Simulation summary

Q: What does r2SCAN+rVV10 give for Se substituting for Br in RbSn2AsBr2 (P-6m2) (1 in 8) (remark: doubtful: the moment doesn't fit the electron count, so bands are partly filled on this k-mesh)?
A: The computed maximum gap around the Fermi energy is 0.234 eV and the computed ε(lowest unoccupied) − ε(highest occupied) is 0.000 eV.

Q: What does r²SCAN give for Ti2NbCN2 (P3m1)?
A: The mean atomic volume is 10.1 Å3/atom.

Task: estimate the r²SCAN result for Zr2MoB2 (P4/mbm).
Answer: shear modulus G 128 GPa and Young's modulus 316 GPa

Q: What does PET-OMAD-S (machine-learned potential) give for CuAgIn<sub>2</sub>Te<sub>4</sub> (I-4, No. 82)?
A: The K<sub>0</sub> is 46 GPa.

Task: estimate the r2SCAN+rVV10 result for NaLiAg<sub>2</sub>Cl<sub>4</sub> (P3m1, No. 156).
Answer: mean atomic volume 20.0 Å3/atom

Task: estimate the r²SCAN result for ScIn<sub>3</sub> (I4/mmm, No. 139).
Answer: computed energy band gap 0.00 eV

Q: What does r²SCAN give for alpha-SnS (Pnma)?
A: The conduction-band density of states effective mass is 0.43 m_0, the lightest principal electron mass is 0.16 m_0, the largest principal value of the conduction-band effective mass tensor is 0.44 m_0, the energy separation to the next conduction band at the CBM is 0.88 eV, the m*<sub>DOS</sub>,h is 0.81 m_0 and the m<sub>h</sub>* along the lightest direction is 0.21 m_0.
Experiment gives it an electron mass of 0.45 m_e (orthorhombic, density-of-states) and a hole mass of 0.95 m_e (orthorhombic, density-of-states).

Q: What does r2SCAN+rVV10 give for NaAuZn (Pnma, No. 62)?
A: The flat-surface absorptance averaged over the solar spectrum is 29 %, the plasmonic FOM (−Re ε/Im ε) at 633 nm is 0.69, the optical reflectivity at a wavelength of 633 nm is 66 %, the daylight transmittance at a film thickness of 10 nm is 29 % and the difference in reflectivity between polarization directions at a wavelength of 633 nm is 14 points.

Task: estimate the r2SCAN+rVV10 result for P<sub>2</sub>SeS<sub>2</sub> (C2, No. 5).
Answer: crystal density 2.85 g/cc, decomposition energy (negative if stable) 22 meV atom⁻¹ and cohesive energy 3.34 eV per atom

Task: estimate the PBEsol result for AgFeS<sub>2</sub>O<sub>8</sub> (C2/m, No. 12).
Answer: net magnetic moment μ 0.42 Bohr magnetons per atom

Task: estimate the the RPA on formation and cohesion (on PBEsol's orbitals) result for LiBaSb (P6<sub>3</sub>/mmc, No. 194).
Answer: ΔE<sub>f</sub>^RPA -1.11 eV per atom and RPA cohesive energy 3.09 eV per atom

Task: estimate the r²SCAN result for rock-salt ScN (Fm-3m) (+0.75% biaxial strain in the (001) plane).
Answer: mean atomic volume 11.5 Å3/atom
Experimentally, unstrained ScN (Fm-3m) has a volume of 11.46 Å³/atom (diffraction).